First-principles data

Rh5Zn (No. 123) by r2SCAN → energy above hull 46 meV/atom, cohesive energy 4.88 eV/atom, states at Fermi level 1.27 per eV per atom, unenhanced Sommerfeld coefficient 18.00 mJ/(mol K²), density 11.77 g/cm³
MgBe4Se4S (No. 160), element: Mg by r²SCAN+rVV10, harmonic → ratio of the lowest phonon gap's upper edge to its lower (1 if there is no gap) by r2SCAN 1.04, zero-point energy by r2SCAN 57.4 meV per atom, vibrational entropy at 298 K by r2SCAN 223 J/(mol K), mean frequency of Mg's vibrations by r2SCAN 290 cm⁻¹, mean force constant of Mg by r2SCAN with dispersion forces 144 N/m, root-mean-square displacement of Mg along one axis at 0 K by r2SCAN 0.0574 Å
Hf2WIn (No. 123) by r2SCAN → energy above hull 32 meV/atom, cohesive energy 5.95 eV/atom, states at Fermi level 0.46 per eV per atom, unenhanced Sommerfeld coefficient 4.36 mJ/(mol K²), density 13.63 g/cm³, formation energy with spin-orbit coupling -0.172 eV/atom
Y5Si4 (No. 14) by r2SCAN → energy above hull 18 meV/atom, cohesive energy 5.19 eV/atom, states at Fermi level 0.60 per eV per atom, unenhanced Sommerfeld coefficient 12.69 mJ/(mol K²), density 4.39 g/cm³; vs measured: Y5Si4 (phase not stated): density 4.51 g/cm³ (X-ray)
BaFeAgP (No. 129) by r2SCAN → energy above hull 103 meV/atom, cohesive energy 3.80 eV/atom, states at Fermi level 0.36 per eV per atom, unenhanced Sommerfeld coefficient 3.36 mJ/(mol K²), density 6.09 g/cm³
Rh3Ga(100) surface (No. 139), slab thickness = 3.8 Å by PBEsol+DMFT → electronic heat capacity coefficient γ 19.176 mJ/(mol K²)
CoSnPb (No. 127) by PBEsol+DMFT → electronic heat capacity coefficient γ 6.564 mJ/(mol K²)
a-Si–P–O (27.6 at.% Si, 4.9 at.% P and 67.5 at.% O) by r²SCAN+rVV10 (remark: a learned potential made the glass; the cells have voids) → vibrational entropy at 300 K 1.70 k_B per atom, zero-point energy 106 meV/atom
YScZn10 (No. 47) by r2SCAN → energy above hull 24 meV/atom, cohesive energy 2.20 eV/atom, states at Fermi level 0.30 per eV per atom, unenhanced Sommerfeld coefficient 8.5 mJ/(mol K²), density 6.78 g/cm³
Fe2Ir3 (No. 166) by PBEsol+DMFT → electronic heat capacity coefficient γ 58.25 mJ/(mol K²)
Ti2CuZn (No. 123) by r2SCAN → energy above hull 50 meV/atom, cohesive energy 3.84 eV/atom, states at Fermi level 0.67 per eV per atom, unenhanced Sommerfeld coefficient 6.32 mJ/(mol K²), density 6.24 g/cm³
FeIr2(100) surface (No. 12), slab thickness = 14.0 Å by PBEsol+DMFT (remark: not the ground state) → electronic heat capacity coefficient γ 23.496 mJ/(mol K²)
Z-phase TaCrN(100) surface (No. 129), slab thickness = 12.0 Å by PBEsol+DMFT → electronic heat capacity coefficient γ 6.405 mJ/(mol K²)
Ba2Pt3Zn5 (No. 72) by r2SCAN → energy above hull 44 meV/atom, cohesive energy 3.44 eV/atom, states at Fermi level 0.37 per eV per atom, unenhanced Sommerfeld coefficient 8.7 mJ/(mol K²), density 9.37 g/cm³, formation energy with spin-orbit coupling -0.567 eV/atom
Y2Pd3CuSn4 (No. 115) by r2SCAN → energy above hull 52 meV/atom, cohesive energy 4.40 eV/atom, states at Fermi level 0.42 per eV per atom, unenhanced Sommerfeld coefficient 9.9 mJ/(mol K²), density 8.07 g/cm³, formation energy with spin-orbit coupling -0.648 eV/atom
LiYb2InGe2 (No. 62) by r2SCAN → energy above hull 0.0 meV/atom, cohesive energy 3.33 eV/atom, states at Fermi level 0.16 per eV per atom, unenhanced Sommerfeld coefficient 2.34 mJ/(mol K²), density 7.87 g/cm³, formation energy with spin-orbit coupling -0.693 eV/atom
FePd6In (No. 123) by r2SCAN → energy above hull 17 meV/atom, cohesive energy 4.27 eV/atom, states at Fermi level 0.58 per eV per atom, unenhanced Sommerfeld coefficient 10.96 mJ/(mol K²), density 11.06 g/cm³
La2CoNi (No. 38) by r2SCAN → energy above hull 89 meV/atom, cohesive energy 4.39 eV/atom, states at Fermi level 0.66 per eV per atom, unenhanced Sommerfeld coefficient 6.24 mJ/(mol K²), density 6.81 g/cm³
AgIn with Cu on 2 of 10 Ag sites and Sn on 2 of 10 In sites by r2SCAN (remark: it fails the test of stability) → volume change on forming from the elements -1.95 %, heat of formation 0.0187 eV/atom, energy above competing phases 0.068 eV/atom
2H-AuAlO2 (P63/mmc) by r2SCAN → lowest optical phonon at the zone centre (negative if imaginary) 58.98 cm⁻¹, mean linear thermal expansion coefficient at 300 K 6.684 10⁻⁶/K, thermal expansion coefficient across the c axis at 300 K 7.728 10⁻⁶/K, thermal expansion coefficient along the c axis at 300 K 4.596 10⁻⁶/K, mean Grüneisen parameter at 300 K 1.415, heat capacity at constant pressure at 300 K 73.96 J/(mol K)
LaAlGe (No. 194) by r2SCAN → energy above hull 29 meV/atom, cohesive energy 4.58 eV/atom, states at Fermi level 0.28 per eV per atom, unenhanced Sommerfeld coefficient 2.01 mJ/(mol K²), density 5.58 g/cm³; vs measured: LaAlGe (I41md): Sommerfeld coefficient 0.93 mJ/(mol K²) (below 10 K, from the heat capacity, on a single crystal)
La2NiPdSb2 (No. 187) by r2SCAN → energy above hull 46 meV/atom, cohesive energy 4.72 eV/atom, states at Fermi level 0.26 per eV per atom, unenhanced Sommerfeld coefficient 3.66 mJ/(mol K²), density 7.67 g/cm³, formation energy with spin-orbit coupling -1.099 eV/atom
LiPd2 (No. 227) by PBEsol+DMFT → electronic heat capacity coefficient γ 3.801 mJ/(mol K²)
HfTiSi (No. 46) by PBEsol+DMFT → electronic heat capacity coefficient γ 3.978 mJ/(mol K²)
K2GeAs2 (No. 72) by r²SCAN+rVV10 → isochoric heat capacity (50 K) 53.0 J/(mol K), isochoric heat capacity (100 K) 91.5 J/(mol K), isochoric heat capacity (200 K) 114.0 J/(mol K), isochoric heat capacity (298 K) 119.5 J/(mol K), isochoric heat capacity (600 K) 123.5 J/(mol K), isochoric heat capacity (1000 K) 124.0 J/(mol K)
Sr2CoTaO6 (No. 225) by r²SCAN+U → isochoric heat capacity (50 K) 32 J/(mol K), isochoric heat capacity (100 K) 87 J/(mol K), isochoric heat capacity (200 K) 158 J/(mol K), isochoric heat capacity (298 K) 194 J/(mol K), isochoric heat capacity (600 K) 232 J/(mol K), isochoric heat capacity (1000 K) 243 J/(mol K)
LaMg2TaN4 (Pmn21) by r2SCAN → vibrational entropy (50 K) 12.8 J/(mol K), vibrational entropy (100 K) 40.8 J/(mol K), vibrational entropy (200 K) 102.4 J/(mol K), vibrational entropy (298 K) 156.8 J/(mol K), vibrational entropy (600 K) 275.2 J/(mol K), vibrational entropy (1000 K) 372.0 J/(mol K)
La4As2N2Se (No. 12) by r²SCAN+rVV10 → energy above hull 96 meV/atom, cohesive energy 5.63 eV/atom, states at Fermi level 0.04 per eV per atom, unenhanced Sommerfeld coefficient 0.90 mJ/(mol K²), density 5.48 g/cm³
BiMgTiO5 (No. 14) by r2SCAN → energy above hull 129 meV/atom, cohesive energy 5.17 eV/atom, states at Fermi level 0.17 per eV per atom, unenhanced Sommerfeld coefficient 3.12 mJ/(mol K²), density 5.42 g/cm³, formation energy with spin-orbit coupling -2.249 eV/atom
NbV2S6 (No. 8) by PBEsol+DMFT → electronic heat capacity coefficient γ 34.056 mJ/(mol K²)
KCr3S5 (No. 12) by r2SCAN → vibrational entropy (50 K) 13.5 J/(mol K), vibrational entropy (100 K) 58.5 J/(mol K), vibrational entropy (200 K) 155.7 J/(mol K), vibrational entropy (298 K) 230.4 J/(mol K), vibrational entropy (600 K) 378.0 J/(mol K), vibrational entropy (1000 K) 490.5 J/(mol K)
HoIrGe2 (Immm) by r2SCAN (remark: 4f levels left out) → energy above hull 0.0 meV/atom, states at Fermi level 0.28 per eV per atom, unenhanced Sommerfeld coefficient 2.64 mJ/(mol K²), density 11.15 g/cm³, formation energy with spin-orbit coupling -0.870 eV/atom